First-principles data

Within PET-OMAD-S (machine-learned potential), orthorhombic Ag2CdGeSSe3 (Aem2, #39) is found to have a formation energy of -0.28 eV per atom.

Within HSE, monoclinic Pd2GaSb (P21/c, #14) is found to have a calculated band gap E_g of 0.00 eV.

the (112) triclinic Y4Hf3O12 surface (P-1, #2) (top layer O, then O and 4 O, from the bulk band edges) was studied in r²SCAN, where its surface ionisation energy equals 6.65 eV.

Within r²SCAN+rVV10 shifted to the HSE06 gap, triclinic RbTlS4 (P1, #1) is found to have a refractive index in the long-wavelength limit of 2.35, an optical dielectric constant of 5.54, a real refractive index (589 nm) of 2.60, a static electronic birefringence of 0.326, a Δn(589 nm) of 0.419 and a direct absorption onset at α = 1 μm⁻¹ of 2.60 eV.

orthorhombic Hf7TiC2N2 (Pmm2, #25) was studied in HSE, where its calculated band gap E_g equals 0.00 eV.

Hf2Co3Ni4 (Fmmm) was studied in r²SCAN, where its Hf 5d contribution to N(E_F) in states per eV per Hf atom equals 0.57, its Co 3d contribution to N(E_F) in states per eV per Co atom equals 0.71 and its Ni 3d contribution to N(E_F) in states per eV per Ni atom equals 0.54.

LaRh2Al2 (I4/mmm) was studied in r²SCAN, where its La 5d contribution to N(E_F) in states per eV per La atom equals 0.54, its La 4f contribution to N(E_F) in states per eV per La atom equals 0.064, its Rh 4d contribution to N(E_F) in states per eV per Rh atom equals 0.31 and its Al 3p contribution to N(E_F) in states per eV per Al atom equals 0.40.

Within r²SCAN, tetragonal Ni5InP (P4/mmm, #123) is found to have a shear elastic modulus of 81.3 GPa, an E of 213 GPa, a negative ratio of transverse to axial strain of 0.31, a D_calc of 8.59 g/cm^3, a bulk modulus (K) of 189 GPa and a universal anisotropic index of 0.28.

hexagonal TaNi6Cu (P-6m2, #187) was studied in r²SCAN, where its mean imaginary dielectric constant ε₂ due to interband transitions at wavelengths of 800 to 2500 nm equals 58.

Within optB86b-vdW, rhombohedral KBiTe (R-3m, #166) is found to have a D_calc of 4.62 g/cm^3, a decomposition energy ΔE_d (compound minus competing phases) of 164 meV/atom and a density of states at the Fermi energy of 0.01 per eV per atom.

tetragonal Co2ZrSi2 (I4/mmm, #139) (uniaxial strain ε = -3% along [100]) was studied in PBEsol+DMFT, where its largest paramagnetic-state d-shell local moment at long times equals 0.111 μ_B, its largest unscreened (instantaneous) d-shell local moment equals 1.349 μ_B and its effective mass enhancement equals 1.201.

Experimentally, SnS (Fm-3m) has a volume of 24.39 Å³/atom (diffraction). Within LC-ωPBE, rock-salt SnS (Fm-3m) is found to have a cell volume per atom of 23.6 Å^3/atom.